{"formula": "CuMgPdO4", "sg": "#74", "xc": "r²SCAN+U", "average Bader volume of Cu [Å^3]": 9.2, "average Bader volume of Mg [Å^3]": 5.4, "average Bader volume of Pd [Å^3]": 10.7, "average Bader volume of O [Å^3]": 13.0}
{"formula": "MgSb2O6", "sg": "#162", "experiment": "MgSb2O6 (bystromite (tetragonal), P42/mnm): formation enthalpy -1743 kJ/mol, or -2.007 eV/atom (powder, 298.15 K, high-temperature oxide melt solution calorimetry)", "xc": "r²SCAN+rVV10", "heat of formation [eV per atom]": -1.9}
{"formula": "CaCdGe", "sg": "#189", "xc": "DFT (r2SCAN)", "square root of the per-axis mean-square displacement (MSD) of Ca at 0 K [Å]": 0.052, "square root of the per-axis mean-square displacement (MSD) of Cd at 0 K [Å]": 0.043, "square root of the per-axis mean-square displacement (MSD) of Ge at 0 K [Å]": 0.044}
{"formula": "As–Se glass (26 at.% As and 74 at.% Se)", "xc": "r²SCAN+rVV10", "remark": "a learned potential made the glass", "c_v (harmonic, 500 K) [J/(g K)]": 0.314, "c_v (harmonic, 600 K) [J/(g K)]": 0.316}
{"formula": "B-Nb2O5", "sg": "C2/c", "case": "N on O's site, site 8f at 0.11 0.45 0.97", "xc": "r²SCAN with HSE06 band edges", "zero-phonon line for electron capture in charge state 0 [eV]": 2.26, "lattice relaxation energy for electron capture by the 0 charge state [eV]": 0.89, "average phonon energy for electron capture in charge state 0 [meV]": 66, "Huang–Rhys factor S (lower bound, electron capture, q = 0)": 13.6, "classical ΔE_b for nonradiative electron capture at charge 0 [eV]": 0.53, "E_em (radiative e⁻ capture, initial charge 0) [eV]": 1.37}
{"formula": "ScInSn2", "sg": "#123", "xc": "DFT (r2SCAN)", "width of the hyperbolic region [eV]": 0.00, "mean interband ε″ (800–2500 nm)": 62}
{"formula": "YSc2In2N5", "sg": "#166", "case": "under biaxial strain of -1.5% in the (0001) plane", "xc": "hybrid DFT (HSE06)", "calculated E_g [eV]": 2.3}
{"formula": "Zn2TeO5", "sg": "#15", "case": "calculated at 300 K", "xc": "DFT (r2SCAN)", "median mean free path Λ of thermal energy carriers [nm]": 13, "median group speed of heat-conducting phonon modes [km s⁻¹]": 2.6, "median lifetime of heat-carrying phonons [ps]": 4.4}
{"formula": "MgInBr3", "sg": "#62", "case": "(100)-oriented surface, In-terminated, with Br, Br, Mg, In, Br, Br and Mg beneath", "xc": "r²SCAN+rVV10", "Δz of surface In (positive away from the slab center) [Å]": -0.21}
{"formula": "corundum-structured alumina(0001)–gold(001) interface", "experiment": "Au on Al2O3 (amorphous): Schottky barrier for electrons 4.1 eV (ALD film on (100) Si, not crystallized, internal photoemission)", "xc": "r²SCAN+rVV10 with HSE06 band edges", "Schottky barrier height for electrons [eV]": 5.81}
{"formula": "Pt8Zn2Ga", "sg": "#12", "xc": "DFT (r2SCAN)", "mean interband ε″ (800–2500 nm)": 55}
{"formula": "Al3PAs2", "sg": "#156", "xc": "DFT (r2SCAN)", "frequency of the lowest Γ-point optical mode (negative values denote imaginary frequencies) [cm-1]": 73.25, "isotropic average of the lattice thermal conductivity tensor at 300 K [W/(m·K)]": 62.08, "in-plane (⊥ c) lattice thermal conductivity at 300 K [W/(m·K)]": 69.31, "lattice thermal conductivity in the c direction at 300 K [W/(m·K)]": 47.62, "directionally averaged lattice thermal conductivity at 300 K without isotope scattering [W/(m·K)]": 62.08}
{"formula": "Rb3NaRu2O8", "sg": "P-3m1", "xc": "r²SCAN with the gap of HSE06, with independent particles", "imaginary refractive index k of the film at 365 nm": 0.16, "365 nm refractive index (RI) of the film": 2.10}
{"formula": "Sr4Pt2Zn3", "sg": "#12", "xc": "DFT (r2SCAN)", "reflectivity for light of wavelength 450 nm [%]": 47, "reflectivity for light of wavelength 550 nm [%]": 59, "reflectivity for light of wavelength 633 nm [%]": 59, "reflectivity for light of wavelength 650 nm [%]": 60}
{"formula": "La5AgAl2", "sg": "I4/mcm", "xc": "DFT (r2SCAN)", "heat of formation [eV per atom]": -0.2}
{"formula": "YIrAsO", "sg": "#129", "case": "193Ir Mössbauer resonance", "xc": "DFT (r2SCAN)", "δ_IS (Ir, rel. to Ir metal) [mm/s]": -0.79}
{"formula": "ordered K0.5Rb0.5O", "sg": "#44", "xc": "DD-r²SCANH", "calculated E_g [eV]": 5.6}
{"formula": "CaCu2P2", "sg": "P4/nmm", "case": "(100) surface, 6.0 Å film", "xc": "DFT-PBEsol", "density of states N(E) averaged over approximately E_F ± 0.2 eV [states/eV per atom]": 0.477}
{"formula": "Nb3AlC2", "sg": "#194", "case": "(10-12)-oriented surface", "xc": "DFT (r2SCAN)", "WF [eV]": 3.5}
{"formula": "YScCr2B8", "sg": "Pmc21", "xc": "DFT (r2SCAN)", "logarithmic derivative of the magnetic moment with respect to volume": 2.27, "hydrostatic bulk modulus [GPa]": 207}
{"formula": "W3VS6Se2", "sg": "#156", "xc": "DFT (LDA)", "density of states N(E) averaged over approximately E_F ± 0.4 eV [states/eV per atom]": 0.191, "spin polarization ratio near the Fermi energy [%]": -8.99, "highest spin moment of any atom [Bohr magnetons]": 0.588}
{"formula": "Ga8TaTe7", "sg": "#12", "case": "near pair", "xc": "PET-OMAD-S (machine-learned potential)", "remark": "doubtful: it includes the strain energy of another functional's geometry", "binding energy E_b of the defect pair (negative for attraction) [eV]": -3.528}
{"formula": "Rb2Li2GeS4", "sg": "#15", "xc": "r²SCAN+rVV10", "hull distance [meV atom⁻¹]": 0.0, "E_coh per atom [eV per atom]": 3.64, "density ρ [g/cm³]": 2.90}
{"formula": "LaGaTiO5", "sg": "#15", "case": "(100)-oriented surface, O-terminated, with O and LaGaTiO beneath, from the bulk band edges", "xc": "DFT (r2SCAN)", "surface electron affinity [eV]": 3.2}